Simulation summary

crystal  space group  observed  theory  remark  enthalpy of formation [eV/atom]
K2Si4O9  P63/m  K2Si4O9 (phase not stated): formation enthalpy -4315.8 kJ/mol (298 K)  HSE  -  -2.73
chalcopyrite MgSiN2  I-42d  -  r2SCAN+rVV10  -  -1.40
Rb$_{3}$NaCr$_{2}$O$_{8}$  P$\bar{3}$m1  -  r²SCAN  -  -2.14
pyrite-type platinum diarsenide  -  formation enthalpy -175.7 kJ/mol, or -0.6071 eV/atom (powder, 298 K, torsion effusion decomposition pressures)  SevenNet-l3i5 (machine-learned potential)  -  -0.53
Y$_{3}$S$_{4}$  C2/m  -  r²SCAN  -  -2.39
Ca$_{2}$AuNi$_{2}$  Immm  -  HSE  doubtful: it includes the strain energy of another functional's geometry  -0.29
Dy5Sb3  P63/mcm  -  r2SCAN+rVV10  -  -1.12
La$_{2}$RuAl$_{3}$  P6$_{3}$/mmc  -  r²SCAN  -  -0.57
NaYbS$_{2}$  R$\bar{3}$m  -  revTPSS  -  -1.71
Ti$_{3}$SSe$_{5}$  P3m1  -  rev-vdW-DF2  doubtful: it includes the strain energy of another functional's geometry  -1.22
Zr$_{3}$Rh$_{2}$PdAl$_{3}$  P$\bar{6}$2m  -  PET-OMat-S (machine-learned potential)  -  -0.83
Bi$_{2}$VTe$_{5}$  P4/mmm  -  r2SCAN+rVV10  -  -0.13
Mg2La2Ag3AuGa2  C2  -  SevenNet-0 (machine-learned potential)  -  -0.39
B2 ScRh  -  formation enthalpy -189 kJ/mol  PET-OMATPES (a learned potential that was trained on r2SCAN), at its own relaxed structure and not DFT's  -  -1.08
NaAgI$_{6}$  P$\bar{1}$  -  PET-OMAD-S (machine-learned potential)  -  -0.50
SrLaAg$_{2}$Bi$_{2}$  P$\bar{3}$m1  -  GGA-PBEsol  -  -0.61
GaAlGe$_{2}$Si$_{4}$Te$_{2}$  R$\bar{3}$m  -  r2SCAN+rVV10  -  -0.17
YZrSn  P4/nmm  -  r²SCAN  -  -0.71
Sc3In3TiSe8  R-3m  -  optB88-vdW  doubtful: it includes the strain energy of another functional's geometry  -1.22
HfMoCu  P4/nmm  -  PET-OMat-S (machine-learned potential)  -  -0.17
MgCd$_{2}$ZnSe$_{4}$  I$\bar{4}$  -  r2SCAN+rVV10  -  -0.93
HfW2GaC2  P63/mmc  -  r²SCAN  -  -0.35
KF$_{2}$H  P6$_{3}$/mmc  KF2H (α, I4/mcm): formation enthalpy -221.72 kcal/mol (298 K)  TM  -  -2.24
Fr$_{2}$TlAsCl$_{6}$  Fm$\bar{3}$m  -  r2SCAN+rVV10  -  -1.55
Ca4PNSe  Cmcm  -  r²SCAN  -  -1.52
AuInZrS$_{3}$  Cmcm  -  r²SCAN  -  -1.04
Ca$_{2}$IrSi$_{2}$  C2/m  -  r²SCAN  -  -0.77
SrYAg$_{2}$  Amm2  -  r²SCAN  -  -0.22
ZrTeHI  R3m  -  r2SCAN+D3(BJ)  -  -1.06
Co3Ga3Ge  R-3m  -  r²SCAN  -  -0.10
Cs$_{2}$LiTlBr$_{6}$  Fm$\bar{3}$m  -  r2SCAN+rVV10  -  -1.45
YTa$_{3}$N$_{6}$  Ia$\bar{3}$  -  r²SCAN  -  -1.39